Compound  Symmetry  Case  Theory  Remark  Result  lab value
Tb2RuGe2  C2/m  -  DFT-r2SCAN  -  shortest Ru–Ge distance 2.44 Å; shortest Tb–Ge distance 2.91 Å  -
In2GaAl3Sb6  P1  neutral missing Sb atom (v_Sb) (site 1 of 3), simulation box of 36 atoms  DFT (LDA)  -  theoretical highest occupied to lowest unoccupied eigenvalue gap 0.000 eV  -
SnSiSe3  P-31m  -  r²SCAN+rVV10  -  D(EF) 0.38 per eV per atom  -
NaSbBr4  C2/c  -  r²SCAN+rVV10  -  electron effective mass at 2° from the normal to the ab plane 0.62 m_e; electron effective mass me* at 2° from a 2.9 m_e; effective mass of electrons along the crystallographic b axis 3.5 m_e  -
Mg4B6O12S  I-43m  electrons in the conduction band  HSE06 + SOC  -  Seebeck coefficient at 600 K and a carrier concentration of 1e+18 cm⁻³ -496 μV K⁻¹; Seebeck coefficient at 600 K and a carrier concentration of 1e+19 cm⁻³ -301 μV K⁻¹; Seebeck coefficient at 600 K and a carrier concentration of 1e+20 cm⁻³ -126 μV K⁻¹  -
SrAlInSnO6  R3  -1% isotropic strain within the (11-20) plane  DFT-PBEsol  -  energy difference ΔE with respect to the unstrained lattice 1.851 meV/atom; average of the two in-plane principal stresses (tension taken as positive) -2.095 GPa  -
Ti12In3Sb  Pmmm  -  DFT-r2SCAN  -  Ti 3d projected DOS at the Fermi level (states/eV per Ti atom) 1.11; In 5s projected DOS at the Fermi level (states/eV per In atom) 0.014; In 5p projected DOS at the Fermi level (states/eV per In atom) 0.25; Sb 5s projected DOS at the Fermi level (states/eV per Sb atom) 0.011; Sb 5p projected DOS at the Fermi level (states/eV per Sb atom) 0.11  -
MgNi2O4  P-1  -  r²SCAN+U  -  ΔEf -1.5 eV atom⁻¹  -
LiCaPO4(10-11) slab  P6_3  alternative termination  DFT-r2SCAN  may be polar  E_surf 0.9 J m⁻²  -
Ca2SnN2  C2/m  -  DFT-r2SCAN  -  average DOS within approximately ±0.2 eV of the Fermi level 0.127 states/eV per atom; shear modulus (VRH average) 54.22 GPa; Young's modulus (Voigt–Reuss–Hill average) 132.9 GPa; VRH Poisson's ratio 0.226; polycrystalline P-wave velocity 5.827 km s⁻¹; transverse sound velocity vt of the polycrystalline aggregate 3.468 km s⁻¹  -
DyErCl6  C2  -  r²SCAN+rVV10  -  cell volume per atom 29 Å³ per atom  -
Fe2InI6Cl2  P1  -  r²SCAN+U+rVV10 shifted to the HSE06 gap  -  refractive index in the long-wavelength limit 2.21; optical permittivity ε_opt 4.87; real part of the complex refractive index at 589 nm 2.59; optical birefringence (λ → ∞) 0.129; optical anisotropy Δn (589 nm) 0.313; photon energy at which the direct absorption coefficient reaches 1 μm⁻¹ 1.51 eV  -
HgC4N2H4Br2  C2/m  -  r²SCAN+rVV10 and r²SCAN  -  electron–LO-phonon coupling constant αe 4.63; electron polaron binding energy 77 meV; m*_pol (electron) 5.2 m_e; mean energy of the longitudinal polar phonons 16 meV  -
hexagonal Pd2Ge  P-62m  -  r²SCANh  -  magnetization M 0.0 μB per atom  -
MnRh2Pt  I-4m2  -  DFT-r2SCAN  -  magnetization M 0.0 μB per atom  -
Ho2PoS2  Immm  -  DFT-HSE06  -  ΔEf -2.0 eV atom⁻¹  -
Ta2O5  Cmmm  at 3 GPa  DFT-PBEsol  -  Debye temperature derived from elastic moduli 425.7 K  -
Ru4AlGe3  Im-3m  -  LAK  -  ΔEf -0.4 eV atom⁻¹  -
C12H17NO5S  P-1  -  r²SCAN + SOC  -  r2SCAN-calculated gap including spin-orbit effects 4.18 eV  -
MgZn2S3  I-4m2  applied [001]–[110] shear of +2.25%  DFT-HSE06  -  theoretical min. direct gap 3.616 eV  -
CsDy(C2O4)(SO4)·H2O  P2_1/c  -  r²SCAN+rVV10  -  density of states effective mass for electrons 9.1 m_e; effective density of states in the conduction band at 300 K 6.9e+20 cm^-3; energy difference between the first and second conduction bands 0.00 eV; hole effective mass 15 m_e; m*_DOS,h 10 m_e; effective density of states for holes at T = 300 K 8.3e+20 cm^-3  -
Cr2Co2Rh2Ga7  R-3m  double counting: fixed, bands: r2scan, kelvin: 600  r²SCAN+DMFT at 600 K with a fixed double counting, paramagnetic, with an assumed rate for phonons  -  dc resistivity ρ at T = 600 K (DMFT) 143 μΩ·cm; Seebeck coefficient S at T = 600 K from dynamical mean-field theory 17 μV K⁻¹  -
SnSi3  P-3m1  uniaxially strained by +1.5% along [0001]  DFT-r2SCAN  -  energy difference ΔE with respect to the unstrained lattice 2.832 meV/atom; uniaxial stress (tension positive) 2.570 GPa  -
BaZn(SO4)2  P-3  for T = 300 K  DFT-r2SCAN  -  cubic anharmonic force as a percentage of the harmonic force at classical thermal displacements 13; four-phonon scattering as a percentage of all scattering of heat-carrying phonons 15; percentage of κ_lat carried by phonon coherences 17  -
NaHg6F12  R-3  -  DFT-r2SCAN  -  cell volume per atom 15 Å³ per atom  -
Zr2Al  I4/mcm  uniaxially strained by +4.5% along [100]  DFT-HSE06  -  theoretical energy band gap 0.0 eV  unstrained Zr2Al (phase not stated): band gap 0 eV (metallic, no gap)
Y5W2C7  Cmmm  -  DFT-r2SCAN  -  Y 4d projected DOS at the Fermi level (states/eV per Y atom) 0.19; W 5d projected DOS at the Fermi level (states/eV per W atom) 0.44; C 2p projected DOS at the Fermi level (states/eV per C atom) 0.057  -
VCoIr  P63/mmc  -  DFT-r2SCAN  -  volume-normalized absorption cross section of a small nanosphere in water (400–700 nm) 5.9 μm²/μm³; volume-normalized absorption cross section of a small nanosphere in water (700–1350 nm) 2.1 μm²/μm³  -
CaIr4Zn8  I4/mmm  Au on the Ir site (Au_Ir), doped with 6.25% gold  DFT-r2SCAN  -  cell parameter a 8.577 Å; lattice constant c 5.566 Å; average of the 10 shortest interatomic distances from the doping site 2.696 Å; ΔV_atom/V_atom 0.575 %  -
GaP(110) [F-43m]/MoS2(0001) [P6_3/mmc] heterostructure  -  -  r²SCAN+rVV10 with HSE06 band edges  -  valence band step from MoS2 to GaP -0.14 eV; conduction band step from MoS2 to GaP 0.62 eV  -
TaTe2  R3m  -  DFT-HSE06  -  theoretical energy band gap 0.3 eV  TaTe2 (C2/m): band gap 0 eV (metallic, no gap)
PtSi3P2  P1  -  HSE06 + SOC  -  Seebeck coefficient α (undoped, direction of maximum σ, T = 600 K) -571 μV K⁻¹; Seebeck coefficient α (undoped, direction of maximum σ, T = 900 K) -416 μV K⁻¹  -